DFT results

[r²SCAN] HfIn4Mg2 (Cmmm) (remark: metallic, and in good metals electrons carry most of the heat): bulk-to-shear modulus ratio = 1.90, longitudinal speed of sound = 3.90 km s⁻¹, transverse speed of sound = 2.17 km s⁻¹, Debye sound velocity v_D = 2.41 km s⁻¹, characteristic Debye temperature Θ = 249 K, minimum lattice thermal conductivity κ_min = 0.55 W/(m K)
[r²SCAN with HSE06 band edges] K7BaY2B15O30 (R32), F on O's site, site 18f at 0.04 0.15 0.63: (0/+1) CTL above the VBM = 5.07 eV, (0/+1) CTL below the CBM = 1.11 eV, (-1/0) CTL above the VBM = 5.55 eV, (-1/0) CTL below the CBM = 0.63 eV
[r²SCAN] Cu6GaMn (P-6m2): 3d-projected local density of states at the Fermi level per eV per manganese atom = 0.37, 3d-projected local density of states at the Fermi level per eV per copper atom = 0.076, 4s-projected local density of states at the Fermi level per eV per gallium atom = 0.085, 4p-projected local density of states at the Fermi level per eV per gallium atom = 0.29
[RPBE] SiP2O7 (silicon diphosphate) (Pa-3): a = 7.795 angstrom [experiment: a = 7.48 Å (K6_1 type)]
[evGW0@r²SCAN] ordered GeSe0.25Te0.75 (Pmc21): computed band gap = 0.40 eV
[r²SCAN] Cu2NiSr (R3m): elastic modulus c11 = 164 GPa, elastic modulus c12 = 59.2 GPa, elastic modulus c13 = 22.5 GPa, elastic modulus c33 = 107 GPa, elastic modulus c44 = 12.3 GPa, elastic modulus c14 = 4.9 GPa
[MS2] Ge4RuP4 (P1), -1.5% uniaxial strain along [100]: computed smallest direct gap = 1.540 eV
[r²SCAN+rVV10] Br6In2LaLi (P21/c): cell volume per atom = 31.7 Å³/atom
[HSE06+BSE] Ca2MoO5 (C2), -2.25% (001) biaxial strain: binding energy of the lowest zero-momentum exciton = 1.658 eV, lowest bright exciton energy = 3.316 eV, BSE refractive index at 589 nm = 2.055
[r²SCAN] SrCaZnSn (F-43m): shear modulus = 27.3 GPa, Young's modulus = 64.9 GPa, Poisson ratio (ν) = 0.19, ρ = 4.45 g/cm³, bulk modulus (K) = 35.0 GPa, universal anisotropy index A^U = 0.03
[r²SCAN] Ta6V3Ni3C2 (Imm2): 5d-projected local density of states at the Fermi level per eV per tantalum atom = 0.66, 3d-projected local density of states at the Fermi level per eV per vanadium atom = 0.91, 3d-projected local density of states at the Fermi level per eV per nickel atom = 0.73, 2p-projected local density of states at the Fermi level per eV per carbon atom = 0.080
[r²SCAN+rVV10] La8SbP3Te4 (R-3m): mean energy of the filled tellurium 5p states measured from the Fermi level = -3.54 eV
[r²SCAN+U] CoLi2O8W2 (P-1): root mean square displacement (RMSD) of Li along the crystallographic a axis at 298 K = 0.115 angstrom, square root of the b-axis mean-square displacement of Li at 298 K = 0.119 angstrom, u_rms,∥c(Li, 298 K) = 0.113 angstrom, root mean square displacement (RMSD) of Co along the crystallographic a axis at 298 K = 0.072 angstrom, square root of the b-axis mean-square displacement of Co at 298 K = 0.078 angstrom, u_rms,∥c(Co, 298 K) = 0.075 angstrom
[LDA+U] Al2Cu2OS3 (Pm) (remark: doubtful: it includes the strain energy of another functional's geometry): CuAlO2–CuAlS2 mixing energy (R-3m endmembers as reference) = 68.15 meV/atom
[HSE] C6H6CuN2O4 (C2/c): largest unsigned sphere-projected magnetic moment among copper sites = 0.75 Bohr magnetons
[r²SCAN] MgPbZr6 (P-6m2) (remark: with spin-orbit coupling): decomposition energy (negative if stable) = 31 meV/atom
[r²SCAN, from the Fermi surface] GaPd4Sn (Pmn21): direction-averaged plasma frequency = 3.80 eV
[r²SCAN+rVV10] Ba2BiCa2OP (I4mm): u_rms,∥c(Ba, 298 K) = 0.119 angstrom, rms thermal displacement of Ba atoms normal to the c axis at 298 K = 0.107 angstrom, u_rms,∥c(Ca, 298 K) = 0.105 angstrom, rms thermal displacement of Ca atoms normal to the c axis at 298 K = 0.093 angstrom, u_rms,∥c(Bi, 298 K) = 0.093 angstrom, rms thermal displacement of Bi atoms normal to the c axis at 298 K = 0.091 angstrom
[vdW-DF-C09] p-chloranil (C6Cl4O2), external pressure of 1.5 GPa: cell volume per atom = 14.1 Å³/atom [experiment: C6Cl4O2 (P21/c) at ambient pressure: volume 17.01 Å³/atom (100 K, diffraction)]
[HSE] NdO3V (P-1) (remark: 4f levels left out): computed band gap = 2.79 eV
[r²SCAN] NbPdRu (Cmcm), 99Ru Mössbauer spectrum: Ru isomer shift δ (vs. Ru metal) = -0.04 mm/s, e²qQ for Ru = -0.43 mm/s, zz component of the Ru electric-field-gradient tensor in its principal axis system = -5.55 ×10²¹ V/m², EFG asymmetry parameter η at the Ru site = 0.53
[DFT-LDA] double perovskite barium zinc tungstate (remark: doubtful: it includes the strain energy of another functional's geometry): E_form = -2.80 eV per atom
[r²SCAN] AlPd5Se (P4/mmm): real part of the relative permittivity at 633 nm = -11, Im(ε) at 633 nm = 22
[r²SCAN] LaNiGa3 (I-4m2): 5d-projected local density of states at the Fermi level per eV per lanthanum atom = 0.62, 4f-projected local density of states at the Fermi level per eV per lanthanum atom = 0.076, 3d-projected local density of states at the Fermi level per eV per nickel atom = 0.67, 4s-projected local density of states at the Fermi level per eV per gallium atom = 0.027, 4p-projected local density of states at the Fermi level per eV per gallium atom = 0.24
[r²SCAN+U] CoLa2O6Pd (P21/c): valence-band separation E_v1 − E_v2 within the VBM spin channel = 0.05 eV
[r²SCAN] Ga6Mg2Sn (Imm2): average Mg Bader charge = 1.56 e, average Ga Bader charge = -0.55 e, average Sn Bader charge = 0.16 e
[r²SCAN] AlGa3Zn (P-1): elastic modulus c11 = 93.8 GPa, elastic modulus c12 = 49.8 GPa, elastic modulus c13 = 50.0 GPa, elastic modulus c22 = 108 GPa, elastic modulus c23 = 57.0 GPa, elastic modulus c33 = 94.5 GPa
[r²SCAN] BaCeSn2S6 (Pmc21): magnetic moment per atom = 0.09 μ_B/atom
[HSE] NaNd2O6Os (010) surface (P21/c), O termination above O, from the bulk band edges (remark: 4f levels left out): CBM depth below vacuum = 3.24 eV
[r²SCAN] Hf2TiPt4Sb4 (I-42m): hafnium phonon band centre = 137 cm-1, titanium phonon band centre = 242 cm-1, platinum phonon band centre = 118 cm-1, antimony phonon band centre = 146 cm-1
[r²SCAN] AgLa2Pd4Si3 (P-4m2): number of 5d electrons per lanthanum atom in filled states = 2.1, mean energy of the filled lanthanum 5d states measured from the Fermi level = -2.57 eV, number of 4f electrons per lanthanum atom in filled states = 0.2, mean energy of the filled lanthanum 4f states measured from the Fermi level = -2.11 eV, number of 4d electrons per palladium atom in filled states = 9.2, mean energy of the filled palladium 4d states measured from the Fermi level = -3.65 eV
[r²SCAN] Ba2SrCu2HgO6 (P4/mmm): electron effective mass = 0.88 m0